* Ti$_3$Te (space group Pm$\bar{3}$n, cubic): DFT (r2SCAN) slope of ln(magnetic moment) vs. ln(volume) 1.89, B 121 GPa
* Ca2ScSbO6 (space group P21/c), Sc on Sb's site, in the growth that favours it most: r²SCAN with HSE06 band edges (remark: further charges may be stable) defect formation enthalpy with the Fermi energy at midgap 0.23 eV
* Li$_2$LaTa$_2$O$_7$ (space group I4/mmm, tetragonal), (101) surface, a half layer of La termination above O: DFT (r2SCAN) isotropic part of the surface stress tensor (positive for tension) 1.7 N/m
* CaPdF6 (space group R-3): DFT (r2SCAN) V$_{zz}$ at the Ca nucleus -0.58 ×10²¹ V/m², EFG asymmetry parameter η at the Ca site 0.00, magnitude of e²qQ/h at the Ca site 0.576 MHz, highest-frequency Ca NQR line 0.124 MHz, V$_{zz}$ at the F nucleus 21.7 ×10²¹ V/m², EFG asymmetry parameter η at the F site 0.07
* IrPdAs (space group P4/nmm, tetragonal): hybrid DFT (HSE06) calculated energy band gap 0.00 eV
* Mg8V5O16 (space group P-1): DFT (r2SCAN) incompressibility 151 GPa
* C14 ZrAl2 (space group P63/mmc): DFT (r2SCAN) vibrational Helmholtz free energy at 50 K 45 meV/atom, vibrational Helmholtz free energy at 100 K 44 meV/atom, vibrational Helmholtz free energy at 200 K 32 meV/atom, vibrational Helmholtz free energy at 298 K 12 meV/atom, vibrational Helmholtz free energy at 600 K -92 meV/atom, vibrational Helmholtz free energy at 1000 K -288 meV/atom
* ZrTiO4 (space group I41md): DFT (r2SCAN) ΔE$_f$ -3.47 eV per atom [experimental value: ZrTiO4 (alloy, Pbcn): formation enthalpy -2024 kJ/mol (298.15 K, oxide-melt solution calorimetry)]
* V2ZrPd4Ge2Si2 (space group Immm): DFT-PBEsol calculated energy band gap 0.00 eV
* La$_3$Au$_8$Ga$_3$ (space group C2/m, monoclinic): DFT (r2SCAN) incompressibility 97 GPa
* La2CoPdGe4Si2 (space group P4mm), 2 + 2 superlattice: WC (remark: doubtful: it includes the strain energy of another functional's geometry) ΔE$_f$ -0.69 eV per atom
* RbAgFeBr$_5$ (space group C2/c, monoclinic): r²SCAN+U+rVV10 shifted to the HSE06 gap calculated absorption onset energy minus bandgap 0.00 eV, threshold energy for direct absorption of 10 per micrometer 1.86 eV, linear absorption coefficient (direct transitions, 589 nm) 7.3 per μm, ideal PCE at 0.5 μm absorber thickness (direct transitions only) 27.0 %
* Sr$_2$HoSbO$_6$ (space group P2$_1$/c, monoclinic): DFT (r2SCAN) C46 5.4 GPa
* Ga2NbO5 (space group Pc): DFT (r2SCAN) volume per atom 11.8 Å³ per atom
* SnCd$_4$Se$_5$ (space group I$\bar{4}$, tetragonal), +3% biaxial (001) strain at constant perpendicular cell length: DFT (LDA) energy difference ΔE with respect to the unstrained lattice 16.61 meV/atom, average in-plane stress (tensile positive) 2.835 GPa
* Dy5Ni2Sb (space group I4/mcm): DFT (r2SCAN) bare plasma frequency ω$_{pl}$ 2.07 eV, RMS Fermi velocity 2.24 ×10⁵ m/s, figure of merit ρ$_{0λ}$ 28.2 ×10⁻¹⁶ Ω m², plasma frequency along the direction where it is lowest 2.03 eV, largest intraband plasma frequency 2.15 eV, ρ$_{0λ}$ along the best axis 27.5 ×10⁻¹⁶ Ω m²
* Ba$_4$YPu$_3$O$_{12}$ (space group Im$\bar{3}$m, cubic): DFT (r2SCAN) DOS at E$_F$ with SOC 0.76 per eV per atom
* ZrCoZn (space group P$\bar{6}$2m, hexagonal), (10$\bar{1}$0) surface, film 11.7 angstroms in thickness: DFT-PBEsol specific surface energy 2.11 J/m^2
* ZnMo$_3$F$_{20}$ (space group P$\bar{1}$, triclinic), (021) surface: r²SCAN+U+rVV10 (remark: about 0.8 eV more on a face of like energy) surface semilocal IP 9.32 eV, CBM depth below vacuum (semi-local functional) 6.89 eV
* hafnium trisulphide (space group Cmcm, orthorhombic), hafnium vacancy (V$_\text{Hf}$): r²SCAN+rVV10 with HSE06 band edges (remark: further charges may be stable) unpaired-spin count for q = +2 0.00, unpaired-spin count for q = +1 1, unpaired-spin count for q = -1 1, unpaired-spin count for q = -2 0.00
* Eu$_3$Al$_2$Ge$_4$ (space group C2/m, monoclinic): DFT (r2SCAN) C11 77.6 GPa, C12 51.6 GPa, C13 21.3 GPa, C22 123 GPa, C23 21.9 GPa, C33 124 GPa
* RbCeCu2F8 (space group I422): hybrid DFT (HSE06) maximum absolute site-projected moment within Ce spheres 0.93 Bohr magnetons, maximum absolute site-projected moment within Cu spheres 0.81 Bohr magnetons
* Co$_4$CuAg (space group P4/nmm, tetragonal), 2/2 superlattice: DFT (r2SCAN) (remark: doubtful: it includes the strain energy of another functional's geometry) ΔE$_f$ 0.22 eV per atom
* SrIrAl$_{11}$ (space group C2/m, monoclinic): DFT (r2SCAN) DOS at E$_F$ with SOC 0.36 per eV per atom